Simulation summary

1. Sc6TeS4 [C2/m]: LDA (remark: doubtful: it includes the strain energy of another functional's geometry) formation energy per atom -1.8 eV atom⁻¹
2. TlVW₂O₈ [P3̄m1]: HSE06 largest absolute integrated magnetization in any V atomic sphere 1.52 μ_B
3. P3̄1c Ti₆O(101̄0)/I4/m Ti₅Se₄(100) interface: r²SCAN+rVV10 interfacial work of separation 2.16 J/m2, minimum distance across the interface d_min 2.12 Å, contact potential difference Φ(Ti₆O) − Φ(Ti₅Se₄) -0.162 eV
4. LaOI [P4/nmm]: an estimate of Ce³⁺'s light (r²SCAN+U ΔSCF and a learned potential's force constants) estimated Stokes shift for trivalent cerium 0.18 eV, estimated FWHM of each of the two Ce³⁺ emission bands at 300 K 176 meV
5. D022 vanadium trialuminide(001) slab, terminated by 2 Al, with VAl beneath: r2SCAN vacuum work function 4.2 eV
6. Ag₂HgGeSe₂Te₂ [Fmm2]: r2SCAN V/N 29 Å^3/atom
7. Mg₂Ag₃Au₄ [C2/m]: r2SCAN absorptive part of the interband relative permittivity at 3 eV 4.7, absorptive part of the interband relative permittivity at 5 eV 4.1
8. P6₃/mmc Ti₃AlC₂(0001)/I4₁/amd GdVO₄(110): r²SCAN+rVV10 with HSE06 band edges (remark: this method failed a lab check: a barrier's change between two metals on one substrate; 4f levels left out) Schottky barrier Φn 0.55 eV, Schottky barrier Φp 3.91 eV